## rhombohedral AgIn4SbSe8 (R3m)
HSE06 results
theoretical band gap in the presence of spin-orbit coupling: 0.00 eV

## tetragonal La2Rh2Sb (P4/mbm)
r2SCAN results
theoretical band gap in the presence of spin-orbit coupling: 0.00 eV

## Sr2CaAu4Al3 (P-4m2)
r2SCAN results
theoretical band gap in the presence of spin-orbit coupling: 0.00 eV

## Hg0.743Mg0.257Te (F-43m), random mixed crystal
HSE06 results
theoretical band gap in the presence of spin-orbit coupling: 0.46 eV
theoretical E_g bowing factor: 0.40 eV

## ScZrNi2Sb2 (I-42d)
r2SCAN results
theoretical band gap in the presence of spin-orbit coupling: 0.00 eV

## monoclinic Ba4NTe (C2/c)
r²SCAN+rVV10 results
theoretical band gap in the presence of spin-orbit coupling: 0.00 eV

## monoclinic Al2O3 (aluminum oxide) (P2/c)
HSE06 results
theoretical band gap in the presence of spin-orbit coupling: 6.30 eV
experiment: Al2O3 (sapphire, R-3c): band gap 8.86 eV (perpendicular orientation)

## Cu2Zn0.25Mg0.75SiSe4 (Pmn21), random alloy
HSE06 results
theoretical band gap in the presence of spin-orbit coupling: 1.96 eV
theoretical E_g bowing factor: 0.10 eV

## Ba3V1.3Nb0.7O8 (R-3m), random mixed crystal
HSE06 results
theoretical band gap in the presence of spin-orbit coupling: 5.46 eV
theoretical direct band gap: 5.67 eV
theoretical E_g bowing factor: 1.33 eV

## tetragonal U2Tc3Si5 (P4/mnc)
r2SCAN results
theoretical band gap in the presence of spin-orbit coupling: 0.00 eV

## ScHfRuCu (P4mm)
r2SCAN results
theoretical band gap in the presence of spin-orbit coupling: 0.00 eV

## monoclinic Ni3PtSi4 (Pm)
r2SCAN results
theoretical band gap in the presence of spin-orbit coupling: 0.00 eV

## rhombohedral Y2BiSb (R-3m)
HSE06 results
theoretical band gap in the presence of spin-orbit coupling: 0.00 eV

## La2NiIrGa (P4/nmm)
r2SCAN results
theoretical band gap in the presence of spin-orbit coupling: 0.00 eV

## monoclinic Au4InGaBi2 (P2/m)
r2SCAN results
theoretical band gap in the presence of spin-orbit coupling: 0.00 eV

## monoclinic In3Ga2Bi4 (C2/m)
r²SCAN+rVV10 results
theoretical band gap in the presence of spin-orbit coupling: 0.00 eV

## orthorhombic AgPdTe2 (Pmma)
HSE06 results
theoretical band gap in the presence of spin-orbit coupling: 0.00 eV

## ZnGa1.5Rh0.5O4 (Fd-3m), random mixed crystal
HSE06 results
theoretical band gap in the presence of spin-orbit coupling: 3.27 eV

## SrSnGe (P3m1)
HSE06 results
theoretical band gap in the presence of spin-orbit coupling: 0.00 eV

## tetragonal MgTa2Ni9 (P4/mmm)
r2SCAN results
theoretical band gap in the presence of spin-orbit coupling: 0.00 eV

## TaO2 (I41/amd)
r2SCAN results
theoretical band gap in the presence of spin-orbit coupling: 0.00 eV
experiment: TaO2 (P42/mnm): band gap 0.3 eV (film, spectroscopic ellipsometry)

## CsCl-type lead(II) sulfide
HSE06 results
theoretical band gap in the presence of spin-orbit coupling: 0.00 eV
experiment: PbS (phase not stated): band gap 0.41 eV (direct, bulk)

## monoclinic K3SrCm2O6 (C2/m)
r2SCAN results
theoretical band gap in the presence of spin-orbit coupling: 0.00 eV

## Ba2PdAu (P21/m)
r2SCAN results
theoretical band gap in the presence of spin-orbit coupling: 0.00 eV